Measured properties

Cr (Im-3m, 2 atoms per cell, bulk) by measurement -> volume of the conventional unit cell 23.89 Å³
CeCoSi3 (I4mm, Z = 2) by measurement -> volume of the conventional unit cell 163.6 Å³
Na3HoSi2O7 (P63/m, 78 atoms per cell, 294 K, diffraction) by measurement -> volume of the conventional unit cell 1060 Å³
CsAuSe3 (C2/c, Z = 4, diffraction) by measurement -> volume of the conventional unit cell 633.4 Å³